Computed values

Task: estimate the LDA result for ordered MgS0.5Se0.5 (Cm) (remark: doubtful: it includes the strain energy of another functional's geometry).
Answer: formation energy -1.4 eV/atom

Task: estimate the r2SCAN result for Ta (Im-3m) (+3% biaxial strain in (001), no Poisson relaxation).
Answer: density of states within about 0.2 eV of the Fermi level 1.340 states/eV per atom, mean Fermi velocity 5.713 10⁵ m/s, Drude plasma energy (mean over directions) 8.218 eV, Drude plasma energy (in the basal plane) 8.088 eV, Drude plasma energy (along c) 8.471 eV and resistivity times mean free path, ρλ (mean over directions) 4.653 10⁻¹⁶ Ω m²
Measurements on unstrained Ta (Im-3m) find a plasma energy of 7.2 eV (295 K, Drude fit).

Q: What does SCAN give for ordered Zr0.5Hf0.5O2 (I4_1/a) (remark: doubtful)?
A: The hole mass (harmonic mean over directions) is 1.605 m_e.

Task: estimate the GLLB-SC result for ordered MoSe0.25Te1.75 (Pm).
Answer: mean electron effective mass 0.82 m_e

Task: estimate the PBEsol result for sulvanite Cu3NbSe4 (P-43m).
Answer: Poisson's ratio (Hill average) 0.240, longitudinal speed of sound in a polycrystal 3.568 km/s, transverse speed of sound in a polycrystal 2.087 km/s and elastic Debye temperature 246.3 K

Task: estimate the r2SCAN result for LaCuSi (P6_3/mmc).
Answer: density 5.95 g/cm³, energy above competing phases -42 meV/atom, cohesive energy 4.84 eV/atom and states at Fermi level 0.25 per eV per atom

Task: estimate the r2SCAN+U result for Li2ZnV3O8 (R3).
Answer: volume 10 Å³/atom

Q: What does the Bethe-Salpeter equation (on r2SCAN's bands) give for Rb3GeO3 (C2/m)?
A: The binding energy of the lowest singlet exciton by the Bethe-Salpeter equation is 0.887 eV, the height of the first bright exciton above the lowest singlet is 238 meV, the separation of the lowest singlet from the first that isn't dark is 238 meV, the total oscillator strength of the first bright exciton is 0.90 per nm³, the best-polarised oscillator strength of the first bright exciton is 2.7 per nm³ and the height of the lowest singlet exciton above the lowest triplet is 56.6 meV.

Q: What does r2SCAN give for Cm6WO12 (R-3)?
A: The density is 10.96 g/cm³, the energy above competing phases is -14 meV/atom and the cohesive energy is 6.75 eV/atom.

Q: What does r2SCAN+rVV10 give for K2ZrS3 (C2/c)?
A: The density is 2.59 g/cm³, the energy above competing phases is 24 meV/atom and the cohesive energy is 4.56 eV/atom.

Q: What does PBE give for HfTi3O8 (P-4m2)?
A: The mean electronic relative permittivity is 7.305.

Task: estimate the PBE result for α-KNH2.
Answer: density 1.63 g/cm³, energy above competing phases -81 meV/atom and cohesive energy 3.02 eV/atom
As measured, it has a density of 1.64 g/cm³ (298 K).

Task: estimate the r2SCAN+rVV10 result for Tl2PtS2 (Cmc21).
Answer: computed band gap 0.1 eV

Task: estimate the SevenNet-0 (machine-learned potential) result for RuCr2MoN4 (Pmm2).
Answer: formation energy -0.1 eV/atom

Q: What does PBE+D3(BJ) give for a 2D slab of In3Se2S (Cm) (number of layers: 2)?
A: The cleavage energy is 0.3 J/m2.

Q: What does r2SCAN give for L12 YPd3?
A: The net magnetic moment is 0.0 μB/atom.